Al5C3N (P6_3/mmc), B substituting for C, crystallographic site 2a located at 0, 0, 0
functional: r2SCAN with HSE06 band edges
remark: further charges may be stable
transition level above valence band (0/-1): 0.35 eV
transition level below conduction band (0/-1): 1.97 eV

Ti2Nb3Mo4 (P-3m1)
functional: r2SCAN
reflectance (450 nm): 57 %
reflectance (550 nm): 58 %
reflectance (633 nm): 60 %
reflectance (650 nm): 60 %

Li3PaSn2Se6 (C2/m)
functional: HSE06
computed least direct gap: 1.65 eV
computed band gap with spin-orbit coupling: 1.41 eV
computed least direct gap with spin-orbit coupling: 1.48 eV

V3Ni10Al (C2/m)
functional: r2SCAN
density: 8.24 g/cm³
energy above competing phases: 42 meV/atom
cohesive energy: 4.84 eV/atom
states at Fermi level: 0.56 per eV per atom

Rh2SnSb (Pmc2_1)
functional: r2SCAN
mean Bader charge (Rh): -0.58 e
mean Bader charge (Sn): 0.71 e
mean Bader charge (Sb): 0.44 e

Ti6VSb2 (P-62m)
functional: r2SCAN
shear modulus: 45.5 GPa
Young's modulus: 120 GPa
Poisson ratio: 0.32
density: 5.97 g/cm³
hydrostatic bulk modulus: 113 GPa
universal anisotropy index: 0.86

C12H13ClO (Cc)
functional: HSE06
computed band gap: 3.80 eV

chalcopyrite AgInSe2 (I-42d), on the r2SCAN+rVV10 structure
functional: HSE06 with spin-orbit coupling
computed band gap: 0.87 eV
observed: band gap = 1.2 eV (powder, optical band gap)

theta-aluminum oxide (C2/m)
functional: r2SCAN+rVV10
density: 3.64 g/cm³
cohesive energy: 6.54 eV/atom
observed: density = 3600 kg/m³ (θ, approximate value); Al2O3 (phase not stated): cohesive energy = 3077 kJ/mol (atomization enthalpy at 298 K, from tabulated formation and atomization enthalpies, thermochemical cycle)

orthorhombic Pt3Ge2(100)/SiO2(100) (P4_12_12) stack
functional: r2SCAN+rVV10 with HSE06 band edges
remark: this method failed a lab check: a barrier's change between two metals on one substrate
electron barrier: 3.99 eV
hole barrier: 3.57 eV

Ca3Cu4Sn4 (C2/m)
functional: r2SCAN
interband ε2 (3 eV): 9.4
interband ε2 (5 eV): 6.1

cubic Laves phase NbCr2
functional: PBE+D3
spin moment of Nb: 0.00 μB
spin moment of Cr: 0.00 μB

hexagonal AlN(10-10)/orthorhombic LaYO3(110) stack
functional: r2SCAN+rVV10
work of separation: 2.62 J/m²
shortest distance across: 1.75 Å
interface dipole: 2.22 eV

Ca5CuPb3 (P6_3/mcm)
functional: r2SCAN
density: 5.54 g/cm³
energy above competing phases: 87 meV/atom
cohesive energy: 3.07 eV/atom
states at Fermi level: 0.41 per eV per atom

Ti3O2 (C2/m)
functional: r2SCAN+U
density: 4.98 g/cm³

Y2Ni4GeSb3 (P-4m2)
functional: r2SCAN
reflectance (450 nm): 46 %
reflectance (550 nm): 49 %
reflectance (633 nm): 49 %
reflectance (650 nm): 49 %

Sc8Cu2Au (C2/m)
functional: r2SCAN
bulk modulus: 69 GPa

strontium digallide (P6/mmm)
functional: r2SCAN
phonon energy below which half of the resistivity at 77 K lies: 12 meV

La2Ni4SnSb3 (P-4m2)
functional: r2SCAN
states at the Fermi level per eV per atom of its element (La 5d): 0.50
states at the Fermi level per eV per atom of its element (La 4f): 0.10
states at the Fermi level per eV per atom of its element (Ni 3d): 0.58
states at the Fermi level per eV per atom of its element (Sn 5s): 0.099
states at the Fermi level per eV per atom of its element (Sn 5p): 0.27
states at the Fermi level per eV per atom of its element (Sb 5s): 0.038

LaPt2Si (Cmcm)
functional: r2SCAN
colour CIELAB (L*): 70
colour CIELAB (a*): 6
colour CIELAB (b*): 3
colour CIELAB (C*): 7

LiNbO3-type LiOsO3 (R3c), at 300 K
functional: r2SCAN
lattice thermal conductivity within one 100 nm grain (a): 9.2 W/(m K)
lattice thermal conductivity within one 100 nm grain (b): 9.2 W/(m K)
lattice thermal conductivity within one 100 nm grain (c): 12 W/(m K)

Ra2ScNbO6 (Fm-3m)
functional: r2SCAN
energy above hull: 0.0 meV/atom
cohesive energy: 6.37 eV/atom
density: 7.87 g/cm³
formation energy with spin-orbit coupling: -3.327 eV/atom

ZrCoGe3 (Pbcm)
functional: r2SCAN
volume: 16.2 Å³ per atom

Sr3Hg9TeS11 (C2)
functional: r2SCAN+rVV10
net moment: 0.00 μB per atom

Ba2SmInTe5 (Cmc2_1)
functional: r2SCAN+rVV10
energy of formation: -1.58 eV per atom

Sr3Cu2AgAs3 (R32)
functional: HSE06
longitudinal speed of sound in a polycrystal: 4.341 km/s
transverse speed of sound in a polycrystal: 2.554 km/s
elastic Debye temperature: 293.5 K

Al4NPAs2 (P-42m), +2% (001) biaxial strain, out-of-plane dimension fixed
functional: HSE06
remark: without LO-TO splitting
top optical phonon: 476 cm⁻¹

MnZn3Te4 (P-42m), -0.8% biaxial strain in the (110) plane
functional: PBEsol
highest zone-centre vibration of the computed cell: 213.3 cm⁻¹
largest spin moment on one atom: 4.183 μB
energy relative to the unstrained cell: 0.945 meV/atom
mean in-plane stress, positive in tension: -0.668 GPa

Ag3TaSe4 (P-43m)
functional: r2SCAN+rVV10
volume: 29.1 Å³ per atom

RbTl(SO4)2 (R32), holes
functional: HSE06 + SOC
Seebeck coefficient at 600 K (doping 1e+18 per cm³): 782 μV/K
Seebeck coefficient at 600 K (doping 1e+19 per cm³): 584 μV/K
Seebeck coefficient at 600 K (doping 1e+20 per cm³): 386 μV/K
Seebeck coefficient at 600 K (doping 1e+21 per cm³): 196 μV/K

Ca3Ni2Sn3 (Cmcm)
functional: r2SCAN
absorption of a small sphere in water (400 to 700 nm): 21 μm²/μm³
absorption of a small sphere in water (700 to 1350 nm): 7.8 μm²/μm³

calcium peroxide (Pna2_1)
functional: r2SCAN
volume: 12.4 Å³ per atom